DFT results

compound & space group & system & theory & mean atomic volume [Å^3/atom] & observed \\
\hline
trigonal Ta$_3$TiSi$_2$C$_6$ & P3m1 & - & BEEF-vdW & 12.9 & - \\
TiSn2As4 & I-4 & - & r2SCAN+rVV10 & 26.4 & - \\
orthorhombic NiSc$_2$As & Amm2 & - & r2SCAN-L & 17.7 & - \\
In2NbO5 & Pbcn & - & DFT (r2SCAN) & 13.5 & - \\
CoPtNi2 & F222 & - & PET-OMat-S (machine-learned potential) & 12.1 & - \\
tetragonal Ge$_4$SnO$_5$ & I4 & - & SOGGA & 13.9 & - \\
Rb2TaSBr5 & I4mm & - & rev-vdW-DF2 & 31.7 & - \\
SrB4O6F2 & P-1 & - & DFT (r2SCAN) & 12.2 & - \\
Ba2Mn2NpN6 & R-3m & - & DFT (r2SCAN) & 15.8 & - \\
rhombohedral In$_5$As$_4$Sb & R3m & uniaxial strain ∥ [11$\bar{2}$0]: +1.5% & DFT (PBEsol) & 29.6 & - \\
orthorhombic CuCaSrGe$_2$Si & Fmmm & - & DFT (r2SCAN) & 22.2 & - \\
TmCo2Si2 & I4/mmm & - & DFT (r2SCAN) & 14.1 & - \\
CsScIBr3 & P21/c & - & hybrid DFT (HSE06) & 42.1 & - \\
KF & Fm-3m & - & PET-MAD (a learned potential that was trained on r2SCAN), at its own relaxed structure and not DFT's & 18.8 & volume 19.11 Å³/atom (diffraction) \\
trigonal AlB$_2$P$_3$ & P3m1 & uniaxial strain ∥ [0001]: -0.75% & PET-OMat-S (machine-learned potential) & 14.4 & - \\
C16H12ClNO3 & P-1 & - & r2SCAN+rVV10 & 9.8 & - \\